First-principles data

| formula | space group | case | theory | remark | result | observed |
|---|---|---|---|---|---|---|
| CuP2 (copper diphosphide) | P2_1/c, monoclinic | - | HSE06+D3 | - | calculated band gap 1.45 eV | band gap 1.51 eV (optical absorption edge at room temperature) |
| Tl3Y2PuSe6 | C2/m | - | r²SCAN+rVV10 | - | average atomic basin volume of thallium from Bader analysis 30.7 Å3; average atomic basin volume of yttrium from Bader analysis 15.4 Å3; average atomic basin volume of plutonium from Bader analysis 21.5 Å3; average atomic basin volume of selenium from Bader analysis 33.9 Å3 | - |
| GaP3N6 | I-42d, tetragonal | - | DFT (r2SCAN) | - | formation energy per atom -0.48 eV per atom | - |
| Sr4Ti3O10 | I4/mmm | Sr 3d core level, reference: strontium, in space group 225 | DFT (r2SCAN) | - | BE relative to the VBM 131.35 eV; chemical shift of the core level -2.85 eV; core-level shift in the initial-state approximation -4.39 eV; screening correction to the initial-state core-level shift 1.54 eV | - |
| BiLuCl6 | C2, monoclinic | - | r²SCAN + spin-orbit coupling | - | r2SCAN gap with SOC 3.29 eV | - |
| IrCdNaH6 | F-43m, cubic | - | DFT (PBEsol) | without LO-TO splitting | highest phonon wavenumber at q = 0 (without LO–TO splitting) 2083 cm-1 | - |
| YRaLiS3 | Cmcm, orthorhombic | - | DFT (r2SCAN) | - | energy above the hull (EAH) 0.0 meV/atom; E_coh per atom 4.89 eV per atom; theoretical density 4.71 g/cm³; SOC-corrected formation energy -2.219 eV per atom | - |
| Rb2P3 | Fmmm | - | r²SCAN+rVV10 and r²SCAN | - | mean longitudinal optical phonon energy 18 meV | - |
| RhSbTe | P213 | - | DFT (r2SCAN) | - | average QTAIM charge of Rh -0.38 e; average QTAIM charge of Sb 0.44 e; average QTAIM charge of Te -0.07 e | - |
| rutile SnO2 | P42/mnm | In on Sn's site next to Zn on Sn's site | hybrid DFT (HSE06) | - | total spin moment for q = -2 1 μ_B; total spin moment for q = -3 0 μ_B | - |
| Mg2HgSe3 | Cc | interstitial H | hybrid DFT (HSE06) | - | (1+/1-) defect level above the top of the valence band 1.87 eV; (1+/1-) defect level below the bottom of the conduction band 0.33 eV | - |
| La2C3 (lanthanum sesquicarbide) | I-43d, cubic | - | DFT (r2SCAN) | - | intensity reflection coefficient at 450 nm 23 %; intensity reflection coefficient at 550 nm 39 %; intensity reflection coefficient at 633 nm 45 %; intensity reflection coefficient at 650 nm 49 % | - |